Benchmark for pilsenite (Bi4Te3) (R-3m)

Volume
- calculated, GGA-PBE: 35.99 Å³/atom
- calculated, GGA-PBEsol: 33.72 Å³/atom
- calculated, LAK: 39.49 Å³/atom
- calculated, HSEsol: 33.72 Å³/atom
- calculated, DFT-LDA: 33 Å³/atom
- calculated, r2SCAN+rVV10: 34.64 Å³/atom
- calculated, HSE: 35.22 Å³/atom
- calculated, HSE12s: 35.15 Å³/atom
- calculated, PET-OMAD-S+D3(BJ) (machine-learned potential): 31.71 Å³/atom
- calculated, GFN1-xTB (tight binding): 31.41 Å³/atom
- calculated, rVV10: 36.31 Å³/atom
- calculated, r2SCAN+D4: 34.97 Å³/atom
- calculated, optB88-vdW: 35.52 Å³/atom
- calculated, r²SCAN: 35.99 Å³/atom
- measured: 34.22 Å³/atom (diffraction)

Lattice constant a
- calculated, PBE+D3(BJ): 4.446 Å
- calculated, r²SCAN: 4.469 Å
- calculated, GGA-PBEsol: 4.441 Å
- calculated, r2SCAN+rVV10: 4.448 Å
- calculated, GGA-PBE: 4.509 Å
- measured: 4.446 Å (pilsenite, X-ray diffraction)
- measured: 4.451 Å (rhombohedral natural superlattice of Bi2Te3 quintuple layers and Bi bilayers, hexagonal setting, quoted crystal structure determination)
- measured: 4.43 Å (laitakarite type)

Density
- calculated, DFT-LDA: 8.79 g/cm³
- calculated, optB86b-vdW: 8.36 g/cm³
- calculated, vdW-DF-cx: 8.55 g/cm³
- calculated, GGA-PBE: 8.032 g/cm³
- calculated, PBE+D3(BJ): 8.539 g/cm³
- calculated, optB88-vdW: 8.14 g/cm³
- calculated, GGA-PBEsol: 8.573 g/cm³
- calculated, rev-vdW-DF2: 8.31 g/cm³
- calculated, r2SCAN+D4: 8.27 g/cm³
- calculated, r2SCAN+rVV10: 8.35 g/cm³
- calculated, r²SCAN: 8.033 g/cm³
- calculated, vdW-DF3-opt2: 8.36 g/cm³
- measured: 8.45 g/cm³ (pilsenite)

Entropy at 300 K
- calculated, GGA-PBEsol: 364.3 J/(K mol Bi4Te3)
- calculated, PET-OMAD-S (machine-learned potential): 372.1 J/(K mol Bi4Te3)
- measured: 385.2 J/(mol K) (standard entropy, powder, 298 K, EMF of concentration cells)

Lattice constant c
- calculated, GGA-PBEsol: 41.46 Å
- calculated, r2SCAN+rVV10: 42.73 Å
- calculated, PBE+D3(BJ): 41.51 Å
- calculated, GGA-PBE: 42.93 Å
- calculated, r²SCAN: 43.64 Å
- measured: 41.922 Å (powder XRD)
- measured: 41.888 Å (pilsenite)
- measured: 41.94 Å (pilsenite, X-ray diffraction)